{"formula": "Mn₃O₄Sr", "sg": "Pnma", "xc": "r²SCAN+U", "largest atomic moment [μB]": 4.23, "magnetisation [T]": 0.00, "lead of parallel spins over the best other order [meV per magnetic atom]": -64}
{"formula": "SrMnO3", "sg": "Pm-3m", "xc": "r2SCAN meta-GGA", "largest atomic moment [μB]": 2.39, "magnetisation [T]": 0.00, "lead of parallel spins over the best other order [meV per magnetic atom]": -107, "expt.": "ordered moment = 2.6 μB (cubic, for Mn, 77 K)"}
{"formula": "Mn3(AsO4)2", "sg": "P21/c", "xc": "r²SCAN+U", "largest atomic moment [μB]": 4.28, "magnetisation [T]": 0.00, "lead of parallel spins over the best other order [meV per magnetic atom]": -15}
{"formula": "CuNiS₄Y", "sg": "P1̄", "xc": "r²SCAN+rVV10", "remark": "the magnetic order is undecided", "largest atomic moment [μB]": 1.12, "magnetisation [T]": 0.00, "size of the spin polarisation at Fermi level [%]": 100, "lead of parallel spins over the best other order [meV per magnetic atom]": -1}
{"formula": "Co₃In₃Pd₂RuSc₃", "sg": "Imm2", "xc": "r2SCAN meta-GGA", "largest atomic moment [μB]": 1.47, "magnetisation [T]": 0.00, "size of the spin polarisation at Fermi level [%]": 0.00, "lead of parallel spins over the best other order [meV per magnetic atom]": -41}
{"formula": "farringtonite-type Co₃O₈P₂", "sg": "P2₁/c", "xc": "r²SCAN+U+rVV10", "largest atomic moment [μB]": 2.65, "magnetisation [T]": 0.00, "lead of parallel spins over the best other order [meV per magnetic atom]": -6, "expt.": "ordered moment = 3.49 μB (single crystal, for Co, 4.2 K, single-crystal neutron diffraction)"}
{"formula": "CuLaO₆Tc₂", "sg": "P4₂/nmc", "xc": "r²SCAN+U", "largest atomic moment [μB]": 1.49, "magnetisation [T]": 0.00, "lead of parallel spins over the best other order [meV per magnetic atom]": -178}
{"formula": "NbRh₂Sn", "sg": "I4/mmm", "xc": "r2SCAN meta-GGA", "remark": "the magnetic order is undecided", "largest atomic moment [μB]": 0.20, "magnetisation [T]": 0.10, "size of the spin polarisation at Fermi level [%]": 21, "lead of parallel spins over the best other order [meV per magnetic atom]": 1}
{"formula": "La3WO7", "sg": "Cmcm", "xc": "HSE06 hybrid DFT", "largest atomic moment [μB]": 0.46, "magnetisation [T]": 0.07}
{"formula": "Cr₂Si", "sg": "I4/mcm", "xc": "r2SCAN meta-GGA", "remark": "the magnetic order is undecided", "largest atomic moment [μB]": 2.86, "magnetisation [T]": 0.17, "size of the spin polarisation at Fermi level [%]": 16, "lead of parallel spins over the best other order [meV per magnetic atom]": -224}
{"formula": "AgTa₂Te₆Y", "sg": "P6₃/mcm", "xc": "r²SCAN+rVV10", "remark": "the magnetic order is undecided", "largest atomic moment [μB]": 0.69, "magnetisation [T]": 0.00, "size of the spin polarisation at Fermi level [%]": 0.00, "lead of parallel spins over the best other order [meV per magnetic atom]": -1}
{"formula": "Mn2Ga3", "sg": "P4/m", "xc": "r2SCAN meta-GGA", "largest atomic moment [μB]": 3.42, "magnetisation [T]": 0.00, "size of the spin polarisation at Fermi level [%]": 0.00, "lead of parallel spins over the best other order [meV per magnetic atom]": -84}